With HSE06, we obtain for K3LaY2Se6 (C2/m) a calculated band gap of 2.85 eV.
With r²SCAN, we obtain for Sr2IO6 (P4/mnc, No. 128) a calculated band gap of 0.00 eV.
With r²SCAN, we obtain for Sr6IrAu3 (P21/c) a calculated band gap of 0.00 eV.
Calculations on YBiO2S (P3m1, No. 156) (fixed LaBiO2S cell) with HSE06 yield a calculated band gap of 3.25 eV.
With HSE06, we obtain for Cu2CdSiTe2S2 (C2, No. 5) a calculated band gap of 1.62 eV.
Calculations on Pb3Bi2S6 (R-3m) (on the lattice of Pb3Bi2Se6) with r2SCAN+rVV10 yield a calculated band gap of 0.86 eV.
Calculations on Mn2Co4GaGe (R-3m, No. 166) with r²SCAN yield a calculated band gap of 0.00 eV.
With HSE06, we obtain for wurtzite gallium(III) phosphide ([1-100]–[0001] shear strain: +4.5%) a calculated band gap of 2.03 eV. When GaP (P63mc) is measured, the band gap is 2.19 eV (nanostructure, film, 10 K, photoluminescence excitation).